DFT results

Task: estimate the rMS-RPBEl result for ScHf₃Zr₂ (P-62m).
Answer: volume 23 Å³/atom

Q: What does r2SCAN+rVV10 give for HfTi2Nb5Se12 (P321)?
A: The volume is 21 Å³/atom.

Q: What does r2SCAN give for Mg2Ga3CrS8 (R-3m)?
A: The volume is 19 Å³/atom.

Q: What does r2SCAN give for Cd2ZnHgTe4 (Pm)?
A: The volume is 34 Å³/atom.

Q: What does PET-OMAD-S (machine-learned potential) give for NaNCO (Cmcm)?
A: The volume is 14 Å³/atom.

Task: estimate the MACE-MPA-0 (machine-learned potential) result for Sc6O (P-31m) (at 2 GPa).
Answer: volume 20 Å³/atom

Task: estimate the r2SCAN result for Y₃NiGa₂Al₃ (P-62m).
Answer: volume 19 Å³/atom

Task: estimate the r2SCAN result for RhPt₅Ag₄ (P4/mmm).
Answer: volume 16 Å³/atom

Q: What does r2SCAN give for TiMnSb (P4/nmm)?
A: The volume is 17 Å³/atom.

Task: estimate the r2SCAN result for WCo₅Ga₄ (P4/mmm).
Answer: volume 12 Å³/atom

Task: estimate the vdW-DF result for Al₂CO (R-3m) (biaxial ε∥ = +2%, (11-20) plane).
Answer: volume 11 Å³/atom

Task: estimate the PET-OMAD-S (machine-learned potential) result for ordered Cd₀.₄Zn₀.₆S (R3m).
Answer: volume 21 Å³/atom

Task: estimate the r2SCAN result for ordered Hg₀.₅Zn₀.₅O (Pna2₁).
Answer: volume 16 Å³/atom

Task: estimate the r2SCAN+rVV10 result for Ag(NO₃)₂ (C2/c).
Answer: volume 14 Å³/atom

Q: What does r2SCAN give for AgPdInF₆ (P4₂nm)?
A: The volume is 15 Å³/atom.

Q: What does r2SCAN give for La6Fe (Pnma)?
A: The volume is 35 Å³/atom.

As measured, unstrained Cs3Bi2Br9 (P-3m1) has a volume of 38.79 Å³/atom (diffraction).
Q: What does rev-vdW-DF2 give for Cs3Bi2Br9 (P-3m1) (-1.5% biaxial strain in the (0001) plane)?
A: The volume is 38 Å³/atom.

Q: What does r2SCAN+rVV10 give for BiNbF₁₀ (P-1)?
A: The volume is 15 Å³/atom.

Task: estimate the r2SCAN result for LaPd₂Zn₂ (I4/mmm).
Answer: volume 19 Å³/atom

Q: What does r2SCAN+U+rVV10 give for BaFe₂I₈ (C2/m)?
A: The volume is 44 Å³/atom.

Q: What does r2SCAN+D4 give for BaInBO₃F₂ (P6₃/m)?
A: The volume is 13 Å³/atom.

Q: What does MS-PBEl give for ZrTaNi₂Au₂Al₂ (P3m1)?
A: The volume is 16 Å³/atom.

Q: What does r2SCAN give for Mn₇GeN₂ (P4/mmm)?
A: The volume is 13 Å³/atom.

Q: What does r2SCAN give for Pd₆GaAl₂ (P4₂/mnm)?
A: The volume is 14 Å³/atom.

Q: What does HSE06+D3 give for ordered AlSCl₀.₅Br₀.₅ (Cm) (biaxial ε∥ = -1.2%, (010) plane)?
A: The volume is 26 Å³/atom.

Task: estimate the r2SCAN result for ZrPd₅Ga₂ (I4/mmm).
Answer: volume 15 Å³/atom

Task: estimate the r2SCAN result for CaMgIn6 (P-6m2).
Answer: volume 25 Å³/atom

Q: What does r2SCAN+rVV10 give for SiSe₃ (P2₁/c)?
A: The volume is 27 Å³/atom.

Q: What does SOGGA11 give for ReGaSi (P4/nmm)?
A: The volume is 14 Å³/atom.

Q: What does r2SCAN give for TlAuS₂ (P4/mbm)?
A: The volume is 25 Å³/atom.

Q: What does HSE06 give for KGaSe₂ (I4/mcm)?
A: The volume is 27 Å³/atom.

Q: What does SCAN+rVV10 give for CTe2 (Pa-3)?
A: The volume is 35 Å³/atom.